[measured] UHg2 (P6/mmm, 3 atoms per cell, diffraction): conventional cell volume = 69.65 Å³, or 23.22 Å³ per atom
[measured] Na3PaF8 (I4/mmm, Z = 2): conventional cell volume = 331 Å³, or 13.79 Å³ per atom
[measured] CuP2H12N2O8F2 (C2/m, Z = 2, 293 K, diffraction): conventional cell volume = 482.2 Å³, or 8.93 Å³ per atom
[measured] RbNaO (anti-PbFCl, P4/nmm, Z = 2): conventional cell volume = 109.4 Å³, or 18.24 Å³ per atom
[measured] Zr (hcp, P63/mmc, 2 atoms per cell): conventional cell volume = 46 Å³, or 23.00 Å³ per atom
[measured] BaCo2As2 (I4/mmm, Z = 2, single crystal, 295 K, single-crystal X-ray diffraction): conventional cell volume = 197.5 Å³, or 19.75 Å³ per atom
[measured] Li7VN4 (P-43n, Z = 8, diffraction): conventional cell volume = 886.5 Å³, or 9.23 Å³ per atom
[measured] NdRu4P12 (filled skutterudite, Im-3, Z = 2): conventional cell volume = 519 Å³, or 15.27 Å³ per atom
[measured] NiAg2O2 (R-3m, hexagonal axes, Z = 3, diffraction): conventional cell volume = 177.4 Å³, or 11.82 Å³ per atom
[measured] VPO5 (P4/n, Z = 2, single crystal, single-crystal diffraction): conventional cell volume = 160.2 Å³, or 11.44 Å³ per atom
[measured] SrPo (Fm-3m, 8 atoms per cell, diffraction): conventional cell volume = 313.9 Å³, or 39.23 Å³ per atom
[measured] MnRh2Pb (Fm-3m, Z = 4, diffraction): conventional cell volume = 253.9 Å³, or 15.87 Å³ per atom
[measured] Sr2InPt2 (C2/c, Z = 4, diffraction): conventional cell volume = 497.2 Å³, or 24.86 Å³ per atom
[measured] Ba2TmRuO6 (Fm-3m, 40 atoms per cell, 100 K, neutron powder diffraction): conventional cell volume = 569.3 Å³, or 14.23 Å³ per atom
[measured] CeRh2As2 (CaBe2Ge2 type, P4/nmm, 10 atoms per cell): conventional cell volume = 180.7 Å³, or 18.07 Å³ per atom
[measured] Cr3Ge (A15, Pm-3n, Z = 2): conventional cell volume = 100.2 Å³, or 12.53 Å³ per atom
[measured] LuS (cubic, Fm-3m, Z = 4): conventional cell volume = 150.8 Å³, or 18.85 Å³ per atom
[measured] Co6Mo6C (Fd-3m, Z = 8, powder, 295 K, X-ray diffraction): conventional cell volume = 1296 Å³, or 12.46 Å³ per atom
[measured] Rh4Pb5 (Fmmm, Z = 8, diffraction): conventional cell volume = 1490 Å³, or 20.69 Å³ per atom
[measured] GdB12 (UB12 type, Fm-3m, 52 atoms per cell, X-ray powder diffraction): conventional cell volume = 425.9 Å³, or 8.19 Å³ per atom
[measured] LiB2H8C2NOF6 (Cmcm, Z = 4, 100 K, diffraction): conventional cell volume = 787.3 Å³, or 9.37 Å³ per atom
[measured] Mn0.25NbS2 (alloy, hexagonal, P63/mmc, 26 atoms per cell, powder, 293 K, neutron diffraction): conventional cell volume = 481.3 Å³, or 18.51 Å³ per atom
[measured] Pb3Si2O7 (R-3c, hexagonal axes, 216 atoms per cell): conventional cell volume = 3435 Å³, or 15.90 Å³ per atom
[measured] Nb5Ga3 (I4/mcm, Z = 4, diffraction structure refinement): conventional cell volume = 536.9 Å³, or 16.78 Å³ per atom
[measured] SrMg2N2 (P-3m1, Z = 1): conventional cell volume = 72.25 Å³, or 14.45 Å³ per atom
[measured] GdN (Fm-3m, Z = 4, diffraction): conventional cell volume = 124.9 Å³, or 15.62 Å³ per atom
[measured] FeSbRh2 (I4/mmm, 8 atoms per cell): conventional cell volume = 116.1 Å³, or 14.51 Å³ per atom
[measured] CaCu3Cr4O12 (Im-3, Z = 2): conventional cell volume = 379.1 Å³, or 9.48 Å³ per atom
[measured] C4H12O3N6 (P-1, Z = 2, 184 K, diffraction): conventional cell volume = 450.1 Å³, or 9.00 Å³ per atom
[measured] CeFeGe3 (I4mm, Z = 2): conventional cell volume = 186.8 Å³, or 18.68 Å³ per atom
[measured] Ce2Si2O7 (P41, 88 atoms per cell, diffraction): conventional cell volume = 1142 Å³, or 12.98 Å³ per atom
[measured] CoGeTe (Pbca, Z = 8, cell quoted from ICSD 419780): conventional cell volume = 429.6 Å³, or 17.90 Å³ per atom